When ZrCu₂Ni₂In intermetallic (P4̄m2, tetragonal) is calculated with r²SCAN, the formation energy is -0.28 eV atom⁻¹. When Li3BN2 (P42/mnm) is calculated with r²SCAN, the formation energy is -0.96 eV atom⁻¹. In the lab, it shows a formation enthalpy of -534.5 kJ/mol (high-temperature oxide melt drop solution calorimetry). We ran r2SCAN+rVV10+SOC on CdGe₂Br₆ (C2/m, monoclinic) and found that its formation energy is -0.92 eV atom⁻¹. We ran r²SCAN on zirconium titanium nitride (Zr₂TiN₃) (I4/mmm, tetragonal) and found that its formation energy is -1.89 eV atom⁻¹. When thorium iron cobalt silicide (ThFeCoSi₂) (I4̄m2, tetragonal) is calculated with GGA-PBEsol, the formation energy is -0.82 eV atom⁻¹. We ran revPBE on barium magnesium fluoride (BaMgF₄) (Cmc2₁, orthorhombic) and found that its formation energy is -3.58 eV atom⁻¹. When Pb₂Hg₄SSe₅ (P3m1, trigonal) is calculated with GGA-PBEsol, the formation energy is -0.21 eV atom⁻¹. We ran HSE on Sc4S3O4 (Amm2) and found that its formation energy is -2.91 eV atom⁻¹. We ran HSE on ordered Zr₀.₂₅Ti₀.₇₅Au (P4mm, tetragonal) (remark: doubtful: it includes the strain energy of another functional's geometry) and found that its formation energy is -0.45 eV atom⁻¹. When ordered Al₀.₅Ga₀.₅Co (Fm3̄m, cubic) is calculated with RPA@PBEsol (remark: doubtful: it includes the strain energy of another functional's geometry), the formation energy is -0.36 eV atom⁻¹. When Tl2TeAt4 (I4/mmm) is calculated with r2SCAN+rVV10, the formation energy is -0.31 eV atom⁻¹. When magnesium ruthenium oxide (Mg₃RuO₅) (C2/m, monoclinic) is calculated with r²SCAN, the formation energy is -2.34 eV atom⁻¹.